Task: estimate the DFT (r2SCAN) result for trigonal Ba3ZnSb2O9 (P-3m1).
Answer: bulk modulus B_0 140 GPa

Task: estimate the r2SCAN+rVV10 result for triclinic C15H13ClNO2PSe (P-1).
Answer: EFG V_zz (Se) 43.3 ×10²¹ V/m², η of the EFG at Se 0.20, EFG V_zz (Cl) 35.3 ×10²¹ V/m², η of the EFG at Cl 0.02, Cl quadrupolar coupling constant C_Q (absolute value) 69.7 MHz and max. NQR freq. (Cl) 34.9 MHz

Task: estimate the DFT (r2SCAN) result for tetragonal ZrMnNiSi2 (I-4m2).
Answer: Mn quadrupolar coupling constant C_Q (absolute value) 19.5 MHz, max. NQR freq. (Mn) 5.35 MHz, EFG V_zz (Ni) 1.59 ×10²¹ V/m², η of the EFG at Ni 0.65, Ni quadrupolar coupling constant C_Q (absolute value) 6.22 MHz and max. NQR freq. (Ni) 3.32 MHz

Task: estimate the r2SCAN+rVV10 result for an excess electron self-trapped as a small polaron in 2H-molybdenum diselenide (remark: The perfect crystal gains by a distortion that a defect or a carrier set off in another calculation, so it is probably unstable at 0 K, and these numbers are for the undistorted form; no self-trapped carrier was found).
Answer: polaron stabilization energy 0.00 eV

Q: What does DFT (r2SCAN) give for tetragonal MnPd6Sb (P4/mmm)?
A: The density is 10.89 g/cm3, the energy relative to competing phases is 8 meV atom⁻¹, the cohesive energy per atom is 4.18 eV/atom and the DOS(E_F) is 0.49 per eV per atom.

Q: What does r2SCAN+rVV10 give for AgZnGaS3 (P21)?
A: The bulk modulus B_0 is 75 GPa.

Task: estimate the DFT (r2SCAN) result for tetragonal Sr2PdCu3Ge4 (P-4m2).
Answer: real relative permittivity (n² − k²) at 633 nm -11 and absorptive part ε_2 of the complex permittivity for 633 nm light 9.7

Q: What does hybrid DFT (HSE06) give for C14H15N3 (P-1)?
A: The calculated E_g^dir is 1.98 eV and the calculated E_gap with SO coupling is 1.92 eV.

Task: estimate the r2SCAN+rVV10 result for melt-quenched amorphous SiNH (atomic ratio Si:N:H = 64:31:5, 2.608 g/cc) (remark: a learned potential made the glass).
Answer: phonon heat capacity C_v(100 K) in the harmonic approximation 0.229 J/(g K), phonon heat capacity C_v(150 K) in the harmonic approximation 0.393 J/(g K), phonon heat capacity C_v(200 K) in the harmonic approximation 0.530 J/(g K), phonon heat capacity C_v(250 K) in the harmonic approximation 0.640 J/(g K), phonon heat capacity C_v(300 K) in the harmonic approximation 0.726 J/(g K) and phonon heat capacity C_v(400 K) in the harmonic approximation 0.846 J/(g K)

Q: What does hybrid DFT (HSE06) give for v(Zn)× (14-fold site) in monoclinic Cu4Zn8Sn (C2/m) (calculated in a cell of 26 atoms)?
A: The electronic density of states near the Fermi level (within about 0.4 eV) is 0.246 states/eV per atom.

Task: estimate the DFT (LDA) result for KGeP (P3m1).
Answer: electron effective mass 0.26 m0

As measured, PbClF (P4/nmm) has a refractive index of 2.145 (at 589 nm, in the basal plane) and a refractive index of 2.006 (matlockite, single crystal, at 589.3 nm, along c, prism method).
Q: What does r2SCAN shifted to the HSE06 gap give for matlockite (lead fluorochloride) (P4/nmm)?
A: The refractive index for 589 nm light polarised normal to the c axis is 2.15 and the n (E ∥ c, λ = 589 nm) is 2.04.